First-principles data

| compound | symmetry | case | theory | remark | result | expt. |
|---|---|---|---|---|---|---|
| C<sub>8</sub>H<sub>16</sub>CdCl<sub>4</sub>N<sub>6</sub>O<sub>2</sub> | P-1, #2 | - | r2SCAN+rVV10 | - | N 2p orbital occupancy per atom 3.6; VBM-referenced center of mass of the occupied N 2p partial DOS -5.49 eV; H 1s orbital occupancy per atom 0.6; VBM-referenced center of mass of the occupied H 1s partial DOS -5.88 eV; Cl 3p orbital occupancy per atom 5.7; VBM-referenced center of mass of the occupied Cl 3p partial DOS -1.02 eV | - |
| ZnMgO<sub>2</sub> | P-42<sub>1</sub>m, #113 | neutral vacancy on the magnesium sublattice (V<sub>Mg</sub>) (site 2 of 2), 32-atom simulation cell | HSE06 | doubtful | theoretical width of the largest electronic gap close to E<sub>F</sub> 1.668 eV | ZnMgO2 (alloy, P63mc): band gap = 4.5 eV (film) |
| bct Sn | I4/mmm, #139 | - | r2SCAN | metallic, and in good metals electrons carry most of the heat | B/G 4.50; longitudinal elastic wave velocity (v<sub>l</sub>) 3.00 km/s; v<sub>t</sub> 1.24 km/s; Debye velocity 1.41 km/s; Debye temp. 139 K; theoretical minimum κ<sub>L</sub> 0.34 W/(m·K) | Sn (I41/amd): longitudinal speed of sound = 3.32 km/s (293 K, isotropic solid); Sn (white, I41/amd): Debye temperature = 199 K (calorimetric, low-temperature limit); Sn (β-Sn (white), I41/amd): transverse speed of sound = 1650 m/s (293 K) |
| rock-salt GaTe | - | -2% uniaxial strain parallel to [111] | r2SCAN | - | softest optical mode frequency at q = 0 (negative if unstable) 70.81 cm^-1 | - |
| GaPb<sub>2</sub>NaO<sub>6</sub> | R3, #146 | - | r2SCAN | - | energy above the hull (EAH) 21 meV atom⁻¹; cohesive energy (E<sub>coh</sub>) 4.04 eV/atom; theoretical density 7.96 g/cc; formation energy with SOC -1.333 eV/atom | - |
| ZnAlP2N5 | Cm | temperature: 300, grain: 20 | Boltzmann equation in r2SCAN | - | average lattice thermal conductivity at 300 K from the Boltzmann transport equation with r2SCAN 44.81 W/(m·K); lattice contribution to the thermal conductivity along the least conducting axis at 300 K, calculated by solving the BTE with the r²SCAN functional 30.41 W/(m·K); r2SCAN Boltzmann-transport lattice thermal conductivity anisotropy (highest/lowest direction) at 300 K 2.07; r2SCAN Boltzmann-equation mean phonon linewidth relative to frequency at 300 K 0.57 %; r2SCAN BTE coherent share of κ<sub>lat</sub> at 300 K 0.28 %; mean phonon thermal conductivity κ<sub>ph</sub> at 300 K and 20 nm grain size calculated with the r2SCAN functional 10.0 W/(m·K) | - |
| ZrTl<sub>2</sub>I<sub>4</sub>Br<sub>2</sub> | C2/m, #12 | - | r2SCAN+rVV10 | - | closest Zr–Br contact distance 2.60 Å; closest Zr–I contact distance 2.87 Å; closest Tl–Br contact distance 3.38 Å | - |
| Mo(100) (Im-3m) on top of BaTe(100) (Fm-3m) | - | - | r2SCAN+rVV10 | - | smallest cross-interface atomic separation 2.90 Å; interface dipole 1.03 eV | - |